Crystal	Space group	System	Theory	Remark	Result	experiment
trirutile nickel tantalate	-	↑↓↑↓ spin stacking of (001) planes	DFT-PBE	-	maximum local spin moment 1.533 Bohr magnetons	NiTa2O6 (tri-rutile, P42/mnm): ordered moment 1.93 μB (for Ni, 2 K, neutron powder diffraction)
cobalt dichloride (CoCl2)	P-3m1	-	revPBE	-	maximum local spin moment 2.463 Bohr magnetons	CoCl2 (rhombohedral, R-3m): ordered moment 3.1 μB (for Co, neutron diffraction)
CoI2	-	sheet, two layers, parallel, I over a deeper I	DFT-HSE06	-	maximum local spin moment 1.335 Bohr magnetons	-
FeAlF5(100) slab	Immm	3.6 Å slab	RPBE	-	maximum local spin moment 3.506 Bohr magnetons	-
Hg4MnB2O6	Pnnm	-	PBE+U	-	maximum local spin moment 4.620 Bohr magnetons	-
CaMnN2	P63/mmc	↑↓↑↓ spin stacking of (10-10) planes	DFT-PBE	-	maximum local spin moment 2.662 Bohr magnetons; E − EFM (FM-initialized reference) -12.71 meV per Mn atom	-
barium monoferrite (BaFe2S4)	-	-	DFT-r2SCAN	-	maximum local spin moment 3.245 Bohr magnetons	-
CdMg3F8	C2/m	point defect O_F (site 3 of 3), 6.25% O substitution	DFT-r2SCAN	doubtful	maximum local spin moment 0.751 Bohr magnetons	-
Li2CoTiO4	C2/m	-	DFT-HSE06	-	maximum local spin moment 0.886 Bohr magnetons	-
Mg12NiGeSi4	P-62m	-	DFT-PBE	-	maximum local spin moment 0.000 Bohr magnetons	-
PdTi	P4/mmm	on the lattice of PdCd	AM05	doubtful	maximum local spin moment 0.000 Bohr magnetons	-
cubic perovskite potassium vanadium trifluoride	-	-	DFT-PBEsol	not the ground state; doubtful	maximum local spin moment 2.651 Bohr magnetons	-
triclinic copper metavanadate	-	-	DFT (LDA)	-	maximum local spin moment 0.315 Bohr magnetons	CuV2O6 (triclinic, P-1): ordered moment 0.7 μB (for Cu, 0 K, powder neutron diffraction with NMR extrapolation)
Fe2Al5Si5	Cmcm	-	DFT-PBE	-	maximum local spin moment 0.000 Bohr magnetons	-
rutile hafnium dioxide	-	point defect N_O, 25% N substitution	DFT-PBEsol	doubtful	maximum local spin moment 0.619 Bohr magnetons	-
K2Mn2O3	P21/c	-0.75% biaxial strain in the (100) plane	DFT-PBE	-	maximum local spin moment 4.339 Bohr magnetons; strain energy 0.629 meV per atom; average in-plane normal stress (+ tensile, − compressive) -0.741 GPa	-